Computed values

At the r2SCAN+rVV10 level, an ultrathin sheet of PbSnSSe (Pm, #6) (number of layers: 1) (remark: doubtful) shows a surface EA of 4.05 eV.
At the r²SCAN level, Pd3Pb2As (Cmc21, #36) shows a mean Bader charge on palladium atoms of -0.29 e, a mean Bader charge on lead atoms of 0.46 e and a mean Bader charge on arsenic atoms of -0.05 e.
At the HSE level, Sc5Pb3 (P63/mcm) shows an enthalpy of formation of -0.57 eV per atom. As measured, it has a formation enthalpy of -490.4 kJ/mol, or -0.6353 eV/atom (high-temperature direct synthesis calorimetry).
At the r²SCAN level, LiBiO3 (Pccn, #56) shows a Bi 6s orbital occupancy per atom of 1.0, a centre of gravity of the occupied Bi 6s states with respect to the top of the valence band of -8.62 eV, a Bi 6p orbital occupancy per atom of 1.1, a centre of gravity of the occupied Bi 6p states with respect to the top of the valence band of -3.76 eV, an O 2p orbital occupancy per atom of 5.0 and a centre of gravity of the occupied O 2p states with respect to the top of the valence band of -1.82 eV.
According to r²SCAN, Ca2GdSbO6 (Pc, #7) has a V/N of 13.2 Å³/atom.
According to r²SCAN, SrCdB2O5 (C2/c, #15) has an energy above the hull (EAH) of 0.0 meV/atom, an E_coh of 5.84 eV per atom and a mass per unit volume of 4.68 g/cm³.
According to r2SCAN+rVV10, La2ScTe2S2 (I4/mmm, #139) has a principal EFG component Vzz at the La site of -2.91 ×10²¹ V/m², a ηQ(La) of 0.00, a La NQCC (absolute value) of 14.5 MHz, a highest-frequency La NQR line of 3.11 MHz, a principal EFG component Vzz at the Sc site of 6.06 ×10²¹ V/m² and a ηQ(Sc) of 0.00.
At the r²SCAN level, YAu9Zn3 (C2/m, #12) shows a DOS(EF) of 0.32 per eV per atom.
At the r2SCAN+rVV10 level, AgPb3 (P4/mmm, #123) shows a magnetic moment of 0.00 Bohr magnetons per atom.
According to GGA-PBEsol, Nb2Co3Ge (P63/mmc, #194) has an average DOS within approximately ±0.4 eV of the Fermi level of 1.172 states/eV per atom.
According to r²SCAN, Hf6NiAlSb (I4cm, #108) has a V/N of 20.0 Å³/atom.
According to Boltzmann transport at a constant relaxation time (r2SCAN's bands fitted to HSE06's, with spin-orbit coupling), Bi2MgTe4 (R-3m, #166) (temperature: 300, bands: hse06, doping: 19) has a thermoelectric power from the band structure alone for 10¹⁹ holes/cm³ at 300 K of 125 uV/K, a conductivity mass of holes (p = 10¹⁹ cm⁻³, T = 300 K) of 0.30 m_e, a Nv*K* for 10¹⁹ holes/cm³ at T = 300 K of 0.6, a peak thermoelectric power factor (PF) for holes at 300 K with a constant relaxation time of 10 fs of 1.6 μW/(cm K²), a (S²σ)_max for hole doping along the highest-PF axis (CRTA, τ = 10 fs, T = 300 K) of 19.9 μW/(cm K²) and a ratio of the maximum p-type power factor along the best axis to the worst-axis power factor at the same carrier concentration and 300 K of 1.6.
At the r²SCAN level, YRh3Si7 (R-3c, #167) shows a magnetic moment of 0.00 Bohr magnetons per atom.
According to r²SCAN, ScCo6As4 (P-6m2, #187) has an enthalpy of formation of -0.34 eV per atom.
According to r²SCAN, La2Cu3Sn (Fmmm, #69) has a real part ε1 of the complex permittivity for 633 nm light of -4.6 and an imaginary part of the dielectric function at 633 nm of 15.
According to r²SCAN, ScAuSn (P63mc, #186) has a density of states at the Fermi level with spin-orbit coupling of 0.15 per eV per atom.
According to r²SCAN, ScIn3S6 (I41/amd, #141) has a V/N of 23.7 Å³/atom.
At the r2SCAN+U level, FeGaF6 (R-3, #148) shows a Fe root mean square displacement (1D RMSD) at 0 K of 0.039 Å, a Ga root mean square displacement (1D RMSD) at 0 K of 0.037 Å and a F root mean square displacement (1D RMSD) at 0 K of 0.062 Å.
At the r2SCAN+rVV10 level, bcc Na(100) on top of cubic ThN(100) shows a work of separation per unit area of 0.650 J/m², a smallest cross-interface atomic separation of 2.57 Å and a CPD of 0.370 eV.
At the r²SCAN level, Li2AgPtCl8 (P-1, #2) shows an average electron effective mass of 1.30 m_e.
At the r2SCAN+rVV10 level, La4CN (P2/m, #10) (remark: metallic, and in good metals electrons carry most of the heat) shows a K/G of 3.09, a longitudinal sound velocity of 3.12 km/s, a transverse sound velocity of 1.49 km/s, an average sound speed v_avg of 1.67 km/s, a Debye temperature of 167 K and a κph,min of 0.38 W/(m K).
According to r2SCAN+rVV10, melt-quenched amorphous Te39Ga28Sb27Se6 (remark: a learned potential made the glass) has a constant-volume specific heat (harmonic approximation, 500 K) of 0.231 J g⁻¹ K⁻¹ and a constant-volume specific heat (harmonic approximation, 600 K) of 0.231 J g⁻¹ K⁻¹.
At the HSE level, kagome FeGe shows a magnetic moment of 1.32 Bohr magnetons per atom. Experimentally, FeGe (cubic B20, P213) has a saturation moment per atom of 0.5 μB.
According to HSE, V6WGe (Pm-3, #200) has a lowest zone-center optical phonon frequency (negative if imaginary) of 111.9 cm-1.